Calculated properties

Q: What does r2SCAN+D3(BJ) give for SnTaVS6 (P-31m) (remark: not the ground state; doubtful)?
A: The volume is 20.5 Å³ per atom.

Q: What does r2SCAN+rVV10 give for monoclinic AgAuSe (P2_1)?
A: The reflectance (450 nm) is 38 %, the reflectance (550 nm) is 35 %, the reflectance (633 nm) is 35 % and the reflectance (650 nm) is 35 %.

Task: estimate the HISS+SOC result for rhombohedral MgCdZn3Te5 (R3m).
Answer: calculated band gap 2.06 eV

Q: What does r²SCAN give for hexagonal Zr3Nb2Ir3 (P6_3/mcm)?
A: The reflectance (450 nm) is 54 %, the reflectance (550 nm) is 56 %, the reflectance (633 nm) is 55 % and the reflectance (650 nm) is 56 %.

Q: What does HSE06 give for monoclinic C14H18Cl2N2O2Ti (Cc)?
A: The calculated least direct gap is 4.49 eV and the calculated band gap with spin-orbit coupling is 4.49 eV.

Q: What does RPBE against the same structure relaxed again give for tetragonal PbMg2O4 (P4_122) (compare: structure)?
A: The energy in RPBE above the lower structure in its try's report is 15 meV per atom.

Q: What does r²SCAN give for monoclinic FeNi3Pd6 (P2_1/m)?
A: The magnetic moment is 0.80 μB per atom.

Q: What does r2SCAN+rVV10 shifted to the HSE06 gap give for monoclinic Tl3Nd2TbTe6 (C2/m) (remark: 4f levels left out)?
A: The calculated onset above band gap is 1.27 eV, the onset of direct absorption at 10 per μm is 2.75 eV, the direct absorption at 589 nm is 0.13 per μm and the efficiency of an ideal solar cell 0.5 μm thick by direct absorption is 6.1 %.

Task: estimate the SevenNet-0 (machine-learned potential) result for tetragonal V5CoPt4 (P4/mmm).
Answer: volume 13.7 Å³ per atom

Q: What does r²SCAN give for Sr5V3O12(O2) (P63/m)?
A: The density is 4.17 g/cm³.

Q: What does r2SCAN+rVV10 give for monoclinic Ho2(CO3)(OH)4 (P2_1/c)?
A: The nearest neighbours (H–O) is 0.96 Å, the nearest neighbours (C–O) is 1.27 Å and the nearest neighbours (Ho–O) is 2.21 Å.

Task: estimate the r²SCAN result for hexagonal LaCrGe3 (P6_3/mmc).
Answer: zero point swelling 0.52 % of volume, volume at 300 K 20.10 Å³/atom, density at 300 K 6.76 g/cm³, static bulk modulus 75 GPa, bulk modulus at 0 K 73 GPa and bulk modulus at 300 K 70 GPa
As measured, LaCrGe3 (P63/mmc) has a volume of 19.20 Å³/atom (295 K, diffraction).

Q: What does r2SCAN+rVV10 give for BC8 Sn?
A: The formation energy is 0.08 eV per atom.
In the lab, Sn (gray, Fd-3m) shows a formation enthalpy of -0.5 kcal/mol (298 K).

Task: estimate the r2SCAN+rVV10 with HSE06 band edges result for F-43m AlAs(110) on R-3c AlF3(10-14).
Answer: valence offset (film less substrate) 6.95 eV and conduction offset (film less substrate) -1.82 eV

Q: What does r²SCAN give for rhombohedral Sc4RhCu2In (R-3m)?
A: The permittivity at 633 nm (ε1) is -0.20 and the permittivity at 633 nm (ε2) is 12.

Q: What does r²SCAN give for Hf2Au3 (I4/mmm)?
A: The reflectance (450 nm) is 42 %, the reflectance (550 nm) is 45 %, the reflectance (633 nm) is 52 % and the reflectance (650 nm) is 53 %.

Q: What does r2SCAN with spin–orbit coupling give for orthorhombic AgPS (Pnma) (remark: The undoped crystal's own electrons and holes change the coefficient by 10 μV/K or more up to 10¹⁹ per cm³ at 600 K and up to 10²⁰ at 900 K, and the second set's often at heavier doping and lower temperature too. Those values, of which some even have their sign reversed, hang on the gap, and on giving electrons and holes the same relaxation time. r2SCAN usually makes a gap too narrow. HSE06 gives these bands a gap of 0.89 eV)?
A: The undoped Seebeck coefficient (300 K) is -38 μV/K, the undoped Seebeck coefficient (600 K) is -73 μV/K and the undoped Seebeck coefficient (900 K) is -82 μV/K.

Q: What does r²SCAN give for the (013) surface of TiIr2 (Immm)?
A: The work function is 4.89 eV.

Q: What does r²SCAN give for orthorhombic LaTaON2 (Fmmm)?
A: The quadrupole coupling size (Ta) is 2263 MHz, the highest NQR line (Ta) is 485 MHz, the field gradient Vzz (O) is 1.69 ×10²¹ V/m², the field gradient's asymmetry (O) is 0.79, the quadrupole coupling size (O) is 1.04 MHz and the highest NQR line (O) is 0.286 MHz.

Q: What does rigid-ion Morse (force field) give for monoclinic Al4GeO8 (C2/m)?
A: The bulk modulus is 201 GPa.

Task: estimate the r2SCAN+rVV10 with HSE06 band edges result for Fm-3m NaH(100) on I4/mmm BaO2(001).
Answer: valence offset (film less substrate) 0.621 eV and conduction offset (film less substrate) 1.66 eV

Q: What does r²SCAN give for Sc2PtZn (P4/mmm)?
A: The nearest neighbours (Sc–Pt) is 2.84 Å and the nearest neighbours (Sc–Zn) is 2.89 Å.

Task: estimate the r²SCAN result for tetragonal Al2GeS (I-42d).
Answer: hole mass (in the ab plane) 0.71 m_e and hole mass (along c) 0.64 m_e

Q: What does r2SCAN+U give for monoclinic CuMg5O6 (C2/m)?
A: The density is 4.16 g/cm³ and the energy above competing phases is 30 meV/atom.

Q: What does r2SCAN with HSE06 band edges give for a lithium-on-zinc substitution (Li_{Zn}) in tetragonal ZnBeGe2N4 (I-4) (in equilibrium with the phases into which the crystal would decompose) (remark: further charges may be stable)?
A: The formation energy with Fermi level in mid gap is 0.87 eV.

Task: estimate the r2SCAN+U result for tetragonal Mg30AlVO32 (P4/mmm).
Answer: magnetic moment 0.05 μB per atom

Task: estimate the HSE06 result for the (010) surface of Ni3Sn(PO4)4 (Pm) (ending in O over O and NiSnP2O4, from the bulk band edges).
Answer: surface electron affinity 6.92 eV

Q: What does optB88-vdW give for tetragonal Ca2AgZn4Ge3 (P-4m2)?
A: The density of states within about 0.4 eV of the Fermi level is 0.263 states/eV per atom.

Q: What does r2SCAN+U give for trigonal Tl3Zn2VF9 (P-3m1)?
A: The site moments (V) is 2.30 μB.

Q: What does r2SCAN+rVV10 give for monoclinic Cs4AuHCl2 (P2/m)?
A: The field gradient Vzz (H) is -0.007 ×10²¹ V/m², the field gradient's asymmetry (H) is 0.25, the quadrupole coupling size (H) is 0.0005 MHz and the highest NQR line (H) is 0.0004 MHz.

Q: What does TASK give for rhombohedral Mn3WO6 (R-3) (-1% uniaxial strain along [11-20]) (remark: not the ground state; doubtful)?
A: The electron effective mass is 1.16 electron masses.

Task: estimate the PBEsol result for rhombohedral RuNi2Si4 (R-3m).
Answer: lowest optical phonon at the zone centre (negative if imaginary) 128.4 cm⁻¹